Computed values

formula & space group & case & functional & remark & result & observed \\
\hline
monoclinic Mn$_{5}$VCl$_{12}$ & C2/m & - & r2SCAN+U+rVV10 & - & volume per atom 22.6 Å³/atom & - \\
orthorhombic BaSO$_{4}$ (barium sulphate) & Pnma & oxygen vacancy ($\mathrm{V_{O}}$), 8d site (0.08, 0.03, 0.81), growth conditions most favorable to the defect & r2SCAN with HSE06 band edges & - & midgap formation energy 0.66 eV & - \\
ferroelectric orthorhombic hafnium dioxide & - & lanthanum–scandium complex ($\mathrm{La_{Hf}}$–$\mathrm{Sc_{Hf}}$) & HSE06 & the host may rearrange around La_Hf–Sc_Hf(+1); the host may rearrange around La_Hf–Sc_Hf(0) & (+/0) defect level above the top of the valence band 0.52 eV; (+/0) defect level below the bottom of the conduction band 5.57 eV & - \\
cubic WMo & Fd$\bar{3}$m & - & PBEsol & - & volume per atom 15.5 Å³/atom & - \\
orthorhombic La$_{3}$Ru$_{8}$B$_{6}$ & Fmmm & - & r2SCAN & metallic, and in good metals electrons carry most of the heat & Pugh's ratio B/G 2.69; longitudinal wave velocity 5.75 km/s; sound velocity v$_{T}$ (shear mode) 2.87 km/s; v$_{m}$ 3.22 km/s; Debye temperature (Θ$_{D}$) 397 K; lower limit of lattice thermal conductivity 1.1 W m-1 K-1 & Debye temperature = 307 K (Ca3Rh8B6-type orthorhombic, ceramic, calorimetric, heat capacity) \\
trigonal BiTeI (bismuth telluride iodide) & P3m1 & - & r2SCAN0 & - & theoretical band-gap energy 2.53 eV & optical gap = 0.45 eV (295 K, indirect edge, includes participating phonon energy, absorption edge) \\
monoclinic Tm$_{2}$OS$_{2}$ & P2$_{1}$/c & - & r2SCAN & - & C$_{46}$ -0.7 GPa & - \\
alumina (0001) [R$\bar{3}$c] on top of aluminum arsenide (111)A [F$\bar{4}$3m] & - & - & r2SCAN+rVV10 with HSE06 band edges & - & band offset VBM(Al$_{2}$O$_{3}$) − VBM(AlAs) -3.50 eV; band offset CBM(Al$_{2}$O$_{3}$) − CBM(AlAs) 2.72 eV & - \\
β-SrSi2 & I41/amd & - & PET-MAD-S 1.6 (machine-learned potential) & - & volume per atom 23.0 Å³/atom & volume = 22.63 Å³/atom (diffraction) \\
triclinic Co$_{3}$NiAlSi$_{3}$ & P1 & - & r2SCAN & - & ΔE$_{f}$ -0.51 eV atom⁻¹ & - \\
monoclinic HfV$_{2}$O$_{6}$ & C2/m & - & HSE06 & the magnetic order is undecided & magnetization M 0.00 μB per atom & - \\
cubic Cs$_{2}$SrCdCl$_{6}$ & Fm$\bar{3}$m & (110) plane strained biaxially by -1.6% & PBEsol & - & strain energy 2.317 meV per atom; mean in-plane normal stress in the tension-positive convention -0.758 GPa & - \\
trigonal Er$_{2}$GeI$_{2}$ & P$\bar{3}$m1 & - & r2SCAN+rVV10 & 4f levels left out & energy above the convex hull 0.0 meV per atom; crystal density 6.96 g cm⁻³; formation energy per atom including spin-orbit coupling -1.399 eV atom⁻¹ & - \\
rhombohedral K$_{2}$Cd(CO$_{3}$)$_{2}$ & R$\bar{3}$m & - & r2SCAN & - & u$_{rms}$,∥c(K, 298 K) 0.157 Å; r.m.s. amplitude of thermal vibration of K transverse to the c-axis at T = 298 K 0.115 Å; u$_{rms}$,∥c(Cd, 298 K) 0.117 Å; r.m.s. amplitude of thermal vibration of Cd transverse to the c-axis at T = 298 K 0.096 Å; u$_{rms}$,∥c(C, 298 K) 0.110 Å; r.m.s. amplitude of thermal vibration of C transverse to the c-axis at T = 298 K 0.099 Å & - \\
wurtzite gallium(III) nitride & - & $\mathrm{Co_{i}}$ diffusion, charge state +1, unpaired electrons: 2 & HSE06 & this method missed its lab check & barrier height for (0 0 1) in-plane migration 1.24 eV & - \\
Hf2Fe3Ir & R-3m & - & r2SCAN & - & C$_{11}$ 301 GPa; C$_{12}$ 113 GPa; C$_{13}$ 113 GPa; C$_{33}$ 340 GPa; C$_{44}$ 96.8 GPa; C$_{14}$ 23.2 GPa & - \\